Simulation summary

1. MoSi2-type Au2Al [I4/mmm], +1% biaxial strain in the (110) plane: PBEsol average DOS within approximately ±0.2 eV of the Fermi level 0.235 states/eV per atom, Fermi-surface average of vF 11.60 10⁵ m/s, strain energy Es 1.972 meV per atom, direction-averaged in-plane stress σip (positive for tension) 1.803 GPa
2. titanic chloride [P21/c]: r2SCANh calculated Eg 4.56 eV
3. ReB2-type RuB2 [P63/mmc], +2% uniaxial strain along [0001]: r2SCAN (remark: doubtful) strain energy Es 8.322 meV per atom
4. La2PAs [R-3m]: PBEsol cell volume per atom 27.6 Å^3/atom
5. pyrite-type osmium ditelluride: r2SCAN average phonon frequency ⟨ω⟩ 158 cm-1, Debye temperature from the first moment of the phonon density of states 303 K, widest gap in the phonon density of states 0 cm-1, vibrational energy at 0 K 29.4 meV per atom, specific heat capacity at constant volume cV (T = 298 K) 0.160 J/(g K)
6. PtPd9V2 [P4/mmm]: r2SCAN shear modulus 72.4 GPa, modulus of elasticity 193 GPa, Poisson ratio (ν) 0.33, ρ_calc 11.8 g/cc, bulk modulus B 191 GPa, AU 1.3
7. In2ZrY [P4/mmm]: r2SCAN bare Drude plasma energy 4.31 eV, smallest eigenvalue of the unscreened plasma frequency tensor 3.46 eV, lowest plasmon energy ħω_pl 13.38 eV, total solar absorptance of an opaque surface 48 %, luminous transmittance of a 10 nm thick film 25 %, width of the hyperbolic region 0.00 eV
8. Zn2InAl2 [I4/mmm]: r2SCAN dNN(Zn–Zn) 2.42 Å, shortest Zn–Al distance 2.60 Å, shortest Zn–In distance 3.06 Å
9. NiCu2Cs2F6 [C2/m]: HSE06 maximum absolute local magnetic moment on Ni (atomic-sphere integration) 1.76 μ_B
10. V3MgO7 [Pnma]: r2SCAN+U (remark: the magnetic order is undecided) net magnetic moment μ 0.00 μ_B/atom
11. NpLa2Cs3Se6 [C2/m]: r2SCAN+rVV10 electron DOS mass mde 1.1 m₀, conduction-band effective DOS at 300 K 3.1e+19 per cm³, energy distance to the next-lowest conduction band with the same spin orientation 0.01 eV, hole effective mass 11 m₀, m*_DOS,h 7.4 m₀, effective density of states in the valence band at 300 K 5.1e+20 per cm³
12. MoWTe4 [Pmma], temperature: 600, bands: hse06, carriers: holes, doping: 19: AMSET without the carriers' screening of phonons (r2SCAN's bands fitted to HSE06's, with spin-orbit coupling) μp at 600 K from AMSET 146 cm²/(V s), AMSET-calculated p-type mobility at 600 K along the axis with the second-highest mobility 215 cm²/(V s), ratio of POP to total scattering rate for holes in the pristine crystal at T = 600 K 91 %, polar optical phonon scattering rate of holes in the pure crystal at 600 K 14.4 per ps, μh (p = 10¹⁹ cm⁻³, 600 K, AMSET) 73 cm²/(V s), σ (p = 10¹⁹ cm⁻³, 600 K, AMSET) 117 S/cm
13. Sn4FeLa2 [Amm2]: r2SCAN magnitude of the Fe spin magnetic moment with spin-orbit coupling 2.65 μ_B
14. AlZn3Mg2 [R-3m], -0.8% (0001) biaxial strain: PET-OMAD-S (machine-learned potential) strain energy Es 0.772 meV per atom, direction-averaged in-plane stress σip (positive for tension) -0.934 GPa
15. La3S4 [I-43d]: r2SCAN+rVV10 net magnetic moment μ 0.00 μ_B/atom
16. Ge3Si5 [R3m], -0.8% uniaxial strain along [0001]: HSE06 lowest zone-centre optic mode frequency (negative when imaginary) 64.44 cm-1
17. Sn2AuMg6 [Immm]: r2SCAN interband ε2 at 3 eV 23, interband ε2 at 5 eV 4.3
18. MnBa2Si2O7I [P4bm]: HSE06 net magnetic moment μ 0.00 μ_B/atom
19. C12H17ClN2OS [P-1]: r2SCAN+rVV10 45 component of the elastic stiffness tensor in Voigt notation 0.8 GPa, 46 component of the elastic stiffness tensor in Voigt notation -0.5 GPa, 56 component of the elastic stiffness tensor in Voigt notation -2.0 GPa
20. GaIr3Y2 [R-3m]: r2SCAN calculated E_gap with SO coupling 0.00 eV
21. barium aluminum pentafluoride [P212121]: GW (G₀W₀@r2SCAN) calculated Eg 12.50 eV
22. Ca6InN5 [P63/mcm]: r2SCAN r2SCAN gap without SOC 0.97 eV
23. rhombohedral cesium lead trifluoride: r2SCAN energy above the convex hull 0.0 meV per atom, cohesive energy 3.93 eV atom⁻¹, ρ_calc 5.97 g/cc, formation energy per atom including spin-orbit coupling -2.636 eV atom⁻¹; vs lab value: CsPbF3 (Pm-3m): density 6 g/cm³
24. SnCdGe2O6 [R3]: r2SCAN (remark: doubtful: it includes the strain energy of another functional's geometry) E_f -1.56 eV atom⁻¹
25. Ba2CaIn3Sn4 [P-4m2]: r2SCAN mean Ba Bader volume 31.5 Å³, mean Ca Bader volume 16.0 Å³, mean In Bader volume 31.2 Å³, mean Sn Bader volume 38.2 Å³
26. Ga2CaAs2 [P63/mmc], vacant Ga site, in the growth environment that most promotes this defect: r2SCAN with HSE06 band edges (remark: further charges may be stable) E_form at the VBM (q = -3) 1.50 eV
27. InGeSbO6 [P42nm]: r2SCAN calculated Eg 1.53 eV
28. SnAu [Cmcm]: r2SCAN plasma energy ħω_p 8.81 eV, rms electron group velocity at EF 12.4 ×10⁵ m/s, product of electrical resistivity ρ and carrier mean free path λ 8.12 ×10⁻¹⁶ Ω m², minimum unscreened plasma frequency 7.88 eV, maximum plasma frequency 9.30 eV, ρ × λ (best axis) 7.45 ×10⁻¹⁶ Ω m²
29. β-lithium gallium oxide: BEEF-vdW unit cell dimension a 5.477 Å, b 6.441 Å, unit-cell parameter c 5.108 Å; vs lab value: a = 5.402, b = 6.372, c = 5.007 Å (orthorhombic wurtzite-like, 300 K, Pna21 setting, on the paper's own axes)
30. ZnCaSrSbAs [Cmc21], electrons in the conduction band: r2SCAN+SOC (remark: The undoped crystal's own electrons and holes change the coefficient by 10 μV/K or more up to 10¹⁸ per cm³ at 900 K, and the second set's often at heavier doping and lower temperature too. Those values hang on the gap, and on giving electrons and holes the same relaxation time. r2SCAN usually makes a gap too narrow. HSE06 gives these bands a gap of 0.83 eV) highest power factor normalised by the relaxation time at 600 K with a Seebeck coefficient of magnitude no less than 100 microvolts per K 11 ×10¹⁰ W/(m K² s), highest power factor normalised by the relaxation time at 900 K with a Seebeck coefficient of magnitude no less than 100 microvolts per K 21 ×10¹⁰ W/(m K² s)
31. SnGa3Rh2Ca2 [Cm]: r2SCAN mean Ca Bader volume 13.8 Å³, mean Rh Bader volume 23.0 Å³, mean Ga Bader volume 19.6 Å³, mean Sn Bader volume 25.7 Å³
32. IrV3O9 [C2/c], Ir on V's site, site 4e at 0 0.47 0.25: r2SCAN with HSE06 band edges (remark: further charges may be stable) zero-phonon line for hole capture in charge state -1 1.18 eV, lattice relaxation energy for hole capture by the -1 charge state 0.52 eV, ⟨ħω⟩ (h⁺ capture, initial q = -1) 34 meV, classical hole capture barrier from the configuration coordinate diagram (initial charge -1) 0.21 eV, vertical emission energy for radiative hole capture by the -1 state 0.66 eV, free-to-bound emission linewidth at 300 K (hole capture in charge state -1) 0.41 eV